Pr<sub>4</sub>O<sub>8</sub>PCl [Pmn2<sub>1</sub>] was studied in HSE06 (remark: 4f levels left out), where its calculated band gap equals 6.03 eV.

Within HSE06, TiNF [Pmmn] is found to have a calculated band gap of 1.71 eV.

Within r2SCAN, Sr3Mg2In3 [Immm] is found to have a calculated band gap of 0.00 eV.

Measurements on bulk TaYN2O (alloy, Pnma) find a band gap of 2.1 eV (diffuse reflectance). The (110) facet of TaYN<sub>2</sub>O [Pmc2<sub>1</sub>] (6.3 Å thick) was studied in PBEsol, where its calculated band gap equals 2.10 eV.